Computed values

With r2SCAN meta-GGA, we obtain for Mo3Be (Cmcm) a volume of 13.6 Å³ per atom. Calculations on TlCuPdSe5 (P21/m) with r2SCAN meta-GGA yield a volume of 24.7 Å³ per atom. With r2SCAN meta-GGA, we obtain for LiRh6SiB3 (P-6m2) a volume of 11.3 Å³ per atom. Calculations on In2BP3 (I-4m2) with DFT (PBE) yield a volume of 20.7 Å³ per atom. With r2SCAN+rVV10, we obtain for LiCeON (P4/nmm) (no spin) a volume of 12.1 Å³ per atom. With DFT (PBEsol), we obtain for WMoCSi (P3m1) a volume of 12.3 Å³ per atom. Calculations on CaZnO2 (I41/amd) with rigid-ion Morse (force field) yield a volume of 11.6 Å³ per atom. Calculations on RbMo3O8 (P-3m1) with HSE06 hybrid DFT yield a volume of 18.7 Å³ per atom. With r2SCAN meta-GGA, we obtain for ReCoOsIr7 (P4/nmm) a volume of 14.0 Å³ per atom. Calculations on A15 Nb3Ga with DFT (PBEsol) yield a volume of 16.8 Å³ per atom. In experiments on Nb3Ga (Pm-3n), the volume is 17.21 Å³/atom (diffraction). Calculations on Zr3Rh (I-42m) with r2SCAN meta-GGA yield a volume of 20.6 Å³ per atom. Calculations on Li3Pt2Bi2 (P-4m2) with r2SCAN+rVV10 yield a volume of 18.6 Å³ per atom. With r2SCAN meta-GGA, we obtain for CaBeF4 (I41/a) a volume of 10.8 Å³ per atom. Calculations on Zn2MnPI3 (Pmmn) with r2SCAN meta-GGA yield a volume of 30.5 Å³ per atom. Calculations on SrSi2 (R-3m) with r2SCAN meta-GGA yield a volume of 24.9 Å³ per atom. When SrSi2 (P4332) is measured, the volume is 23.04 Å³/atom (diffraction). Calculations on IrSn (P213) with r2SCAN meta-GGA yield a volume of 17.4 Å³ per atom. Experimentally, IrSn (P63/mmc) has a volume of 19.05 Å³/atom (diffraction).